According to r2SCAN, Hf4GaPbAs6 [I-42m] has a stiffness matrix element C33 of 202.4 GPa, a stiffness matrix element C44 of 21.93 GPa, a VRH Poisson's ratio of 0.324, a longitudinal sound speed in the polycrystalline material of 4.085 km s⁻¹, a polycrystalline transverse sound velocity of 2.085 km s⁻¹ and a θD from elastic constants of 257.5 K.

According to BLYP, γ-copper(I) iodide [F-43m] has a stiffness matrix element C33 of 41.4 GPa, a stiffness matrix element C44 of 19.9 GPa and a stiffness matrix element C66 of 19.9 GPa. Measurements on it find a C44 of 18.2 GPa (sphalerite).

At the HSE06 level, SrPdSi3 [I4mm] shows a stiffness matrix element C33 of 151.0 GPa, a stiffness matrix element C44 of 60.89 GPa, a VRH Poisson's ratio of 0.282, a longitudinal sound speed in the polycrystalline material of 5.616 km s⁻¹, a polycrystalline transverse sound velocity of 3.093 km s⁻¹ and a θD from elastic constants of 388.2 K. Measurements on it find a Debye temperature of 359 K (polycrystal, calorimetric, low-temperature heat capacity).

At the PBEsol level, HfWO4 [I41md] shows a stiffness matrix element C33 of 372.3 GPa, a stiffness matrix element C44 of 90.24 GPa, a VRH Poisson's ratio of 0.341, a longitudinal sound speed in the polycrystalline material of 6.109 km s⁻¹, a polycrystalline transverse sound velocity of 2.998 km s⁻¹ and a θD from elastic constants of 440.7 K.

At the r2SCAN level, CuAl2-type Ta2Ni [I4/mcm] shows a stiffness matrix element C33 of 403.4 GPa, a stiffness matrix element C44 of 98.96 GPa, a VRH Poisson's ratio of 0.319, a longitudinal sound speed in the polycrystalline material of 4.871 km s⁻¹, a polycrystalline transverse sound velocity of 2.514 km s⁻¹ and a θD from elastic constants of 336.2 K.

At the PBEsol level, Mg3Pt2In2 [R-3m] (on the lattice of Mg3Ni2In2) shows a stiffness matrix element C33 of 176.2 GPa, a stiffness matrix element C44 of 31.98 GPa, a VRH Poisson's ratio of 0.379, a longitudinal sound speed in the polycrystalline material of 4.415 km s⁻¹, a polycrystalline transverse sound velocity of 1.948 km s⁻¹ and a θD from elastic constants of 252.8 K.

According to PBEsol, Ba2ZrSnO6 [P4/mmm] has a stiffness matrix element C33 of 308.2 GPa, a stiffness matrix element C44 of 88.88 GPa, a VRH Poisson's ratio of 0.245, a longitudinal sound speed in the polycrystalline material of 6.529 km s⁻¹, a polycrystalline transverse sound velocity of 3.793 km s⁻¹ and a θD from elastic constants of 515.8 K.

At the BEEF-vdW level, Ba2CoLiN [P4/mmm] (on the lattice of Ba2CoAgN) shows a stiffness matrix element C33 of 184.1 GPa, a stiffness matrix element C44 of 16.70 GPa, a largest atomic spin magnetic moment of 0.000 μ_B, a VRH Poisson's ratio of 0.270, a longitudinal sound speed in the polycrystalline material of 4.019 km s⁻¹ and a polycrystalline transverse sound velocity of 2.254 km s⁻¹.

According to PBEsol, ZrS [P-62m] has a stiffness matrix element C33 of 233.4 GPa, a stiffness matrix element C44 of 80.92 GPa, a VRH Poisson's ratio of 0.314, a longitudinal sound speed in the polycrystalline material of 6.152 km s⁻¹, a polycrystalline transverse sound velocity of 3.205 km s⁻¹ and a θD from elastic constants of 398.8 K.

At the HSE06 level, Rb2CuCl4 (rubidium tetrachlorocuprate) [Cmce] shows a stiffness matrix element C33 of 14.8 GPa, a stiffness matrix element C44 of 11.5 GPa and a stiffness matrix element C66 of 5.4 GPa.

At the HSE06 level, HfTiMnIr [P4mm] shows a stiffness matrix element C33 of 423.4 GPa, a stiffness matrix element C44 of 111.7 GPa, a VRH Poisson's ratio of 0.253, a longitudinal sound speed in the polycrystalline material of 5.424 km s⁻¹, a polycrystalline transverse sound velocity of 3.117 km s⁻¹ and a θD from elastic constants of 417.1 K.

According to revPBE, CsCl-type TiCo has a stiffness matrix element C33 of 249 GPa, a stiffness matrix element C44 of 68.2 GPa and a stiffness matrix element C66 of 68.2 GPa. Experiment gives it a C44 of 68 GPa (rectangular parallelepiped resonance).

At the rVV10 level, rutile tin dioxide shows a stiffness matrix element C33 of 363 GPa, a stiffness matrix element C44 of 82.8 GPa and a stiffness matrix element C66 of 178 GPa. Experimentally, it has a C33 of 449.6 GPa (cassiterite (rutile structure), 298 K), a C44 of 103.1 GPa (cassiterite (rutile structure), 298 K) and a C66 of 207.4 GPa (single crystal).

At the revPBE+D3 level, ZrGeO4 [I41/a] shows a stiffness matrix element C33 of 295 GPa, a stiffness matrix element C44 of 69.3 GPa and a stiffness matrix element C66 of 89.5 GPa.

At the optB86b-vdW level, Ru2NiGeSi2 [P4/mmm] shows a stiffness matrix element C33 of 370.9 GPa, a stiffness matrix element C44 of 66.06 GPa, a VRH Poisson's ratio of 0.346, a longitudinal sound speed in the polycrystalline material of 6.067 km s⁻¹, a polycrystalline transverse sound velocity of 2.942 km s⁻¹ and a θD from elastic constants of 422.7 K.

At the r2SCAN level, PbSnTe2 [P4/mmm] shows a stiffness matrix element C33 of 120.3 GPa, a stiffness matrix element C44 of 16.58 GPa, a VRH Poisson's ratio of 0.233, a longitudinal sound speed in the polycrystalline material of 3.356 km s⁻¹, a polycrystalline transverse sound velocity of 1.980 km s⁻¹ and a θD from elastic constants of 202.4 K. In the lab, Pb0.50Sn0.50Te (alloy, NaCl structure, Fm-3m) shows a Debye temperature of 181.7 K (from elastic constants, from room-temperature elastic constants).

According to PBEsol, Nb3Ru4Ag [I4/mmm] has a stiffness matrix element C33 of 337.4 GPa, a stiffness matrix element C44 of 105.3 GPa, a VRH Poisson's ratio of 0.329, a longitudinal sound speed in the polycrystalline material of 5.891 km s⁻¹, a polycrystalline transverse sound velocity of 2.973 km s⁻¹ and a θD from elastic constants of 399.6 K.

At the PBEsol level, NaBiSeTe [R3m] shows a stiffness matrix element C33 of 42.99 GPa, a stiffness matrix element C44 of 19.38 GPa, a VRH Poisson's ratio of 0.260, a longitudinal sound speed in the polycrystalline material of 3.058 km s⁻¹, a polycrystalline transverse sound velocity of 1.741 km s⁻¹ and a θD from elastic constants of 187.3 K.

According to HSEsol, NaVSi2O6 [C2/c] has a stiffness matrix element C33 of 293 GPa, a stiffness matrix element C44 of 68.0 GPa and a stiffness matrix element C66 of 102 GPa.

According to HSE06, Al3PTe2 [I4/mmm] (remark: doubtful: it relaxed to a cell whose proportions differ from the given one's by over 8%) has a stiffness matrix element C33 of 13.83 GPa, a stiffness matrix element C44 of 6.65 GPa and a VRH Poisson's ratio of 0.221.

According to PBEsol, Ba2GaAgO4 [P4/mmm] (on the lattice of Ba2ScAgO4) has a stiffness matrix element C33 of 134.7 GPa, a stiffness matrix element C44 of 19.69 GPa, a VRH Poisson's ratio of 0.295, a longitudinal sound speed in the polycrystalline material of 4.136 km s⁻¹, a polycrystalline transverse sound velocity of 2.231 km s⁻¹ and a θD from elastic constants of 285.7 K.

According to LDA, hexagonal close-packed lutetium has a stiffness matrix element C33 of 112 GPa, a stiffness matrix element C44 of 36.4 GPa and a stiffness matrix element C66 of 37.9 GPa. When it is measured, the C33 is 80.86 GPa (hcp, single crystal, 300 K, adiabatic), the C44 is 26.8 GPa (295 K, measured values compiled by Hearmon) and the C66 is 29.12 GPa (hcp, single crystal, 77.2 K).

According to PBEsol, ZrRu2Ge2 [I4/mmm] has a stiffness matrix element C33 of 279.3 GPa, a stiffness matrix element C44 of 48.32 GPa, a VRH Poisson's ratio of 0.358, a longitudinal sound speed in the polycrystalline material of 5.399 km s⁻¹, a polycrystalline transverse sound velocity of 2.535 km s⁻¹ and a θD from elastic constants of 334.7 K.

At the LDA level, cubic nickel oxide shows a stiffness matrix element C33 of 430 GPa, a stiffness matrix element C44 of 51.1 GPa and a stiffness matrix element C66 of 51.1 GPa. Experimentally, it has a C44 of 105 GPa (298 K, ultrasonic).

According to PBEsol+D4, RbKMgH4 [I4mm] has a stiffness matrix element C33 of 41.47 GPa, a stiffness matrix element C44 of 12.15 GPa, a VRH Poisson's ratio of 0.207, a longitudinal sound speed in the polycrystalline material of 4.472 km s⁻¹, a polycrystalline transverse sound velocity of 2.718 km s⁻¹ and a θD from elastic constants of 356.5 K.

According to vdW-DF3-opt2, C-type yttrium oxide has a stiffness matrix element C33 of 216 GPa, a stiffness matrix element C44 of 75.4 GPa and a stiffness matrix element C66 of 75.4 GPa. When Y2O3 (Ia-3) is measured, the C44 is 67 GPa (cubic, single crystal, 298 K).

According to PBEsol, BaPbTeO6 [P312] has a stiffness matrix element C33 of 87.98 GPa, a stiffness matrix element C44 of 31.46 GPa, a VRH Poisson's ratio of 0.322, a longitudinal sound speed in the polycrystalline material of 4.454 km s⁻¹, a polycrystalline transverse sound velocity of 2.284 km s⁻¹ and a θD from elastic constants of 299.0 K.

At the rVV10 level, wurtzite gallium nitride shows a stiffness matrix element C33 of 348 GPa, a stiffness matrix element C44 of 87.4 GPa and a stiffness matrix element C66 of 104 GPa. In the lab, it shows a C33 of 398 GPa (wurtzite, single crystal, bulk), a C44 of 105 GPa (298 K) and a C66 of 123 GPa (wurtzite, single crystal, bulk).

At the PBEsol level, Ca2Rh3Ni [R-3m] shows a stiffness matrix element C33 of 216.6 GPa, a stiffness matrix element C44 of 53.19 GPa, a VRH Poisson's ratio of 0.312, a longitudinal sound speed in the polycrystalline material of 5.289 km s⁻¹, a polycrystalline transverse sound velocity of 2.765 km s⁻¹ and a θD from elastic constants of 361.2 K.

According to PBEsol, Ra2AsI [R-3m] has a stiffness matrix element C33 of 34.58 GPa, a stiffness matrix element C44 of 15.37 GPa, a VRH Poisson's ratio of 0.280, a longitudinal sound speed in the polycrystalline material of 2.605 km s⁻¹, a polycrystalline transverse sound velocity of 1.440 km s⁻¹ and a θD from elastic constants of 135.4 K.

According to PBEsol, Sc4C3P [R-3m] has a stiffness matrix element C33 of 186.3 GPa, a stiffness matrix element C44 of 80.74 GPa, a VRH Poisson's ratio of 0.291, a longitudinal sound speed in the polycrystalline material of 7.782 km s⁻¹, a polycrystalline transverse sound velocity of 4.223 km s⁻¹ and a θD from elastic constants of 585.4 K.

According to AM05, spinel nickel chromite [Fd-3m] has a stiffness matrix element C33 of 234 GPa, a stiffness matrix element C44 of 52.7 GPa and a stiffness matrix element C66 of 52.7 GPa. Experiment gives it a C44 of 83.5 GPa (spinel).